Calculated properties

When tetragonal SnPt<sub>3</sub>La [P4mm] is calculated with r2SCAN, the energy width ΔE of the hyperbolic window is 0.00 eV and the mean imaginary part of the interband dielectric function from 800 to 2500 nm is 27.

When monoclinic Mo<sub>6</sub>W<sub>3</sub>Nb [P2<sub>1</sub>/m] is calculated with HSEsol, the near-Fermi-level density of states (DOS, window half-width ≈ 0.4 eV) is 0.381 states/eV per atom.

When CsPt(SO4)2 [P-1] (at 300 K) is calculated with r2SCAN, the κ<sub>L</sub> is 1.3 W/m·K, the k<sub>L</sub> (no isotope scattering) is 1.3 W/m·K, the phonon thermal conductivity κ<sub>ph</sub> in grains of size 100 nm is 1.2 W/m·K, the lattice contribution to the thermal diffusivity is 0.75 mm²/s and the isochoric heat capacity Cv is 1.75 MJ/(m³ K).

When a neutral Ge vacancy in Pt2Ge [I4/mmm] (24-atom cell, Ge-rich) is calculated with r2SCAN, the ΔE<sub>f</sub> is 2.55 eV.

When a (105)-oriented surface of tetragonal Ga<sub>3</sub>Ag<sub>5</sub>Mg<sub>2</sub> [P4/mmm] is calculated with r2SCAN, the workfunction is 4.30 eV.

We ran PBEsol on orthorhombic RbHS [Cmcm] (-2% biaxial strain in the (001) plane) and found that its strain energy is 1.415 meV/atom and its ⟨σ<sub>∥</sub>⟩ (tension positive) is -0.467 GPa.

When tetragonal SnAlCuSe<sub>4</sub> [I-4] is calculated with r²SCAN+rVV10, the slope of ω(P) for the highest-energy phonon is 8.1 cm-1/GPa, the mode Grüneisen parameter of the highest-frequency phonon is 0.96, the minimum mode Grüneisen parameter for frequencies at or above 50 cm-1 is 0.0 and the bulk modulus is 42 GPa.

When In2Ga2Sn [C2/m] is calculated with r2SCAN, the ρ × λ (worst axis) is 11.6 ×10⁻¹⁶ Ω m².

When ZnSnInWO<sub>x</sub> glass (Zn:Sn:In:W = 46:23:17:14) is calculated with r²SCAN+rVV10 (remark: a learned potential made the glass), the mass density (ρ) is 6.44 g/cm^3.

We ran r²SCAN+rVV10 on CaAl2Si2-type BaCd2As2 [P-3m1] and found that its K<sub>0</sub> is 53 GPa.

When potassium hexafluorobismuthate(V) (KBiF6) [#148] is calculated with HISS, the electron effective mass m* is 1.11 m0.

When rhombohedral Al<sub>3</sub>CuHf<sub>2</sub> [R-3m] is calculated with r2SCAN, the logarithmic derivative of the magnetic moment with respect to volume is 0.73 and the bulk modulus (K) is 134 GPa.

When rhombohedral CoMnAsF [R-3m] is calculated with r²SCAN+rVV10 (remark: the magnetic order is undecided), the total magnetic moment per atom is 1.25 μB per atom.

When monoclinic BiPb<sub>2</sub>TlCs<sub>4</sub>O<sub>6</sub> [P2<sub>1</sub>] is calculated with Boltzmann equation in r²SCAN, the coherence fraction κ<sub>C</sub>/(κ<sub>P</sub> + κ<sub>C</sub>) at 300 K from r2SCAN BTE calculations is 25.61 %, the κ<sub>L</sub> anisotropy (max/min) at 300 K from the r²SCAN phonon BTE is 1.07, the lattice thermal conductivity along the least conductive direction at 300 K (BTE, r2SCAN) is 0.72 W/m·K, the average relative linewidth ⟨Γ/ω⟩ at 300 K from the r2SCAN phonon Boltzmann equation is 6.54 % and the average lattice thermal conductivity at 300 K (r2SCAN) is 0.74 W/m·K.

We ran r2SCAN on orthorhombic SnZnN<sub>2</sub> [Pna2<sub>1</sub>] and found that its computed E<sub>gap</sub> is 0.54 eV.

We ran r2SCAN on cubic ZnIrNiTi [F-43m] and found that its unscreened Drude plasma energy is 4.61 eV, its lowest plasmon frequency is 15.14 eV, its solar-weighted absorptance of an optically thick sample is 45 %, its daylight transmittance of a 10 nm film is 23 % and its mean imaginary part of the interband dielectric function from 800 to 2500 nm is 30.

When rhombohedral Ag<sub>5</sub>W [R32] is calculated with SevenNet-0 (machine-learned potential) (remark: without LO-TO splitting), the top zone-centre optical mode is 178 1/cm.

When monoclinic ZnSb<sub>2</sub> [P2<sub>1</sub>/c] is calculated with r²SCAN+rVV10, the elastic constant C<sub>44</sub> is 17.1 GPa, the elastic constant C<sub>55</sub> is 28.4 GPa, the elastic constant C<sub>66</sub> is 28.7 GPa, the elastic constant C<sub>15</sub> is -3.8 GPa, the elastic constant C<sub>25</sub> is 3.7 GPa and the elastic constant C<sub>35</sub> is 0.6 GPa.

When tetragonal Sr<sub>2</sub>OTe [P4/nmm] is calculated with HSE06, the computed minimum direct energy gap is 2.80 eV, the computed band-gap energy (incl. SOC) is 2.58 eV and the computed minimum vertical band gap in the presence of SOC is 2.58 eV.

When Cu8Zn [I4/mmm] is calculated with r2SCAN, the L* value is 86, the CIELAB a* is 4, the colour coordinate b* is 9 and the CIE 1976 a,b chroma is 10.

We ran r²SCAN+SOC on a P<sub>S</sub> center (next to 3 Al and 1 Zn) in cubic Al<sub>5</sub>ZnS<sub>8</sub> [F-43m] (1 in 32) and found that its near-Fermi-level density of states (DOS, window half-width ≈ 0.4 eV) is 0.142 states/eV per atom.

We ran AM05 on a neutral Si<sub>Ta</sub> center (9-fold site) in orthorhombic Ta<sub>2</sub>Si [Pnma] (24-atom cell, Si-rich) (remark: doubtful: it includes the strain energy of another functional's geometry) and found that its ΔE<sub>f</sub> is 1.40 eV.

When monoclinic Nb<sub>8</sub>NaK<sub>7</sub>O<sub>16</sub>F<sub>16</sub> [Pm] is calculated with r²SCANh (remark: without LO-TO splitting), the top zone-centre optical mode is 976 1/cm.

When Ni on Zn's site in Hg2ZnS3 [Cmc21] is calculated with r²SCAN with HSE06 band edges (remark: further charges may be stable), the 0–0 transition energy for electron capture starting from charge state +1 is 0.87 eV, the Franck–Condon relaxation energy on electron trapping by the +1 charge state is 0.26 eV, the average vibrational quantum for electron capture by a centre of charge +1 is 26 meV, the Huang–Rhys factor (lower bound) for electron capture in the +1 charge state is 9.8, the classical nonradiative multiphonon (NMP) barrier for electron capture in charge state +1 is 0.36 eV and the E<sub>em</sub> (radiative e⁻ capture, initial charge +1) is 0.61 eV.

When C12H19NOZn [P-1] is calculated with r²SCAN+rVV10, the E<sub>hull</sub> is 121 meV/atom, the atomization energy per atom is 4.47 eV/atom and the calculated density is 1.49 g/cm^3.

When monolayer MoSi2N4 on Pd(110) is calculated with r²SCAN+rVV10, the unrelaxed work of adhesion is 0.748 J/m2, the interlayer spacing at the contact is 2.35 Å, the contact work function is 4.91 eV and the E<sub>vac</sub>(with sheet) − E<sub>vac</sub>(without sheet) is -0.971 eV.

We ran r2SCAN on monoclinic Zn<sub>11</sub>IrZr [C2/m] and found that its number of 4d electrons per zirconium atom in filled states is 3.7, its mean energy of the filled zirconium 4d states measured from the Fermi level is -1.92 eV, its number of 5d electrons per iridium atom in filled states is 8.6, its mean energy of the filled iridium 5d states measured from the Fermi level is -2.93 eV, its number of 3d electrons per zinc atom in filled states is 10 and its mean energy of the filled zinc 3d states measured from the Fermi level is -7.74 eV.

We ran r²SCAN + spin-orbit coupling on electrons as charge carriers in tetragonal Zn<sub>3</sub>MgSe<sub>4</sub> [I-42m] and found that its thermoelectric power at 600 K and a carrier density of 1e+18 cm⁻³ is -345 μV/K, its thermoelectric power at 600 K and a carrier density of 1e+19 cm⁻³ is -163 μV/K and its thermoelectric power at 600 K and a carrier density of 1e+20 cm⁻³ is -50 μV/K.

When HfZrAlLaO<sub>x</sub> glass (Hf:Zr:Al:La = 54:26:15:5) is calculated with r²SCAN+rVV10 (remark: a learned potential made the glass), the Cahill-Pohl minimum thermal conductivity at 300 K is 0.98 W/m·K, the high-temperature limit of the Cahill-Pohl minimum thermal conductivity is 1.1 W/m·K, the longitudinal elastic wave speed is 5.25 km/s and the v<sub>T</sub> is 2.70 km/s.

We ran r²SCAN+rVV10 shifted to the HSE06 gap on Ca3GeCl8 [R-3m] and found that its static index of refraction (electronic only) is 1.82, its ε<sub>∞</sub> is 3.30, its refractive index n (λ = 589 nm) is 1.86, its long-wavelength birefringence is 0.070, its double refraction for 589 nm light is 0.076 and its Abbe number is 27.

We ran r2SCAN on orthorhombic Pu<sub>2</sub>MnSrN<sub>4</sub> [Cmcm] and found that its largest local spin moment inside an integration sphere is 3.71 Bohr magnetons and its energy of the lowest competing magnetic order relative to the lowest altermagnetic order is -87 meV per magnetic atom.

When α-N [Pa-3] is calculated with HSE06+D3, the computed smallest direct gap is 9.606 eV and the ΔE relative to Immm is -3.99 meV/atom. Experimentally, N2 (Pa-3) has an optical gap of 8.5 eV (film, 6 K, VUV absorption).